Li₁₁Ta₃O₉F₄ (Cm, #8) by HSE06 => calculated band-gap energy 2.88 eV
Nb₆OsPt (Pm3̄, #200) by r2SCAN => mean atomic volume 17.2 Å^3/atom
TlZnCl₃ (Cmcm, #63) by r2SCAN => formation energy -1.28 eV per atom
BePdF₆ (P1, #1) by r²SCAN+rVV10 => formation energy -2.17 eV per atom
WOBr₃ (P4₂/mnm, #136) by r²SCAN, of the electrons alone, at long wavelengths => refraction index 2.386, birefringence Δn 0.562
CdTc₂O₇S (P3m1, #156) by an optimally tuned hybrid with spin-orbit coupling => calculated band-gap energy 4.54 eV
Pb₂MnTeO₆ (Fm3̄m, #225) by r2SCAN => calculated Eg^dir 0.90 eV
CuCr2O4 (I41/amd) by r2SCAN => mass density 5.47 g/cm³, decomposition energy ΔEd (compound minus competing phases) 4 meV per atom, atomisation energy per atom 5.13 eV per atom [measured: density = 5.4 g/cm³ (tetragonal, 298 K)]
NaCu₂Ti₂Te₄ (R3m, #160), no spin by r2SCAN => mass density 6.02 g/cm³, atomisation energy per atom 3.50 eV per atom, DOS at EF 0.75 per eV per atom
Li₃Sc₄Pd₃ (P4/mmm, #123) by PBE => formation energy -0.50 eV per atom
marcasite-type RuAs2 (Pnnm) by PBEsol => wavenumber of the lowest-lying optical phonon at the Brillouin zone centre (negative if imaginary) 128.9 1/cm, direction-averaged lattice contribution to the thermal conductivity at 300 K 35.80 W/(m·K), lattice thermal conductivity (κxx + κyy + κzz)/3 at 300 K with one isotope per element 38.27 W/(m·K) [measured: thermal conductivity = 16 W/(m K) (polycrystal, 295 K, laser flash)]
Mg₃ZnO₄ (Pm3̄m, #221), -3% biaxial strain in the (001) plane, other dimensions held by PBE0@PBE => calculated band-gap energy 5.27 eV